| crystal | symmetry | system | lab value | method | volume [Å3/atom] |
|---|---|---|---|---|---|
| NbVAl | Imma | - | - | r²SCAN | 15.7 |
| Bi₂Ge₃O₉ | P6₃/m | +1.5% biaxial strain parallel to (0001) | unstrained Bi2Ge3O9 (P63/m): volume 14.86 Å³/atom (diffraction) | PET-OMat-S+D3(BJ) (machine-learned potential) | 15.3 |
| MnCoPd2Ni2 | P2/m | +0.75% uniaxial strain along [010] | - | r²SCAN | 12.8 |
| V₃Cu₄ | P6/mmm | - | - | LDA | 12.0 |
| CaCrOTe2 | C2/m | - | - | r²SCAN | 21.7 |
| ScGa₂InO₆ | C2/c | - | - | MACE-MPA-0 (machine-learned potential) | 12.4 |
| Ta₆C₅Te | P-3m1 | - | - | r²SCAN | 12.6 |
| Zr₆Ge₂N | P-31m | - | - | HSE06 | 20.3 |
| NiGe₆ | P-3m1 | NM calculation | - | r²SCAN | 20.4 |
| Mo₂Ge | I4/mmm | - | - | PET-MAD-S 1.6 (machine-learned potential) | 15.2 |
| MnSi₂ | I4/mmm | - | - | r2SCAN+rVV10 | 11.6 |
| Zr5Fe2Pt | I4/mcm | - | - | r²SCAN | 19.1 |
| K₂LiPaTe₄ | P2/m | - | - | r2SCAN+rVV10 | 34.2 |
| alpha-La₂S₃ | - | - | volume 25.78 Å³/atom (diffraction) | r2SCAN+rVV10 | 24.9 |
| In₂S₃ | C2/c | - | In2S3 (R-3c): volume 21.83 Å³/atom (diffraction) | GGA-PBEsol | 22.7 |
| Sr2MgPt3Zn4 | P-4m2 | - | - | r²SCAN | 20.0 |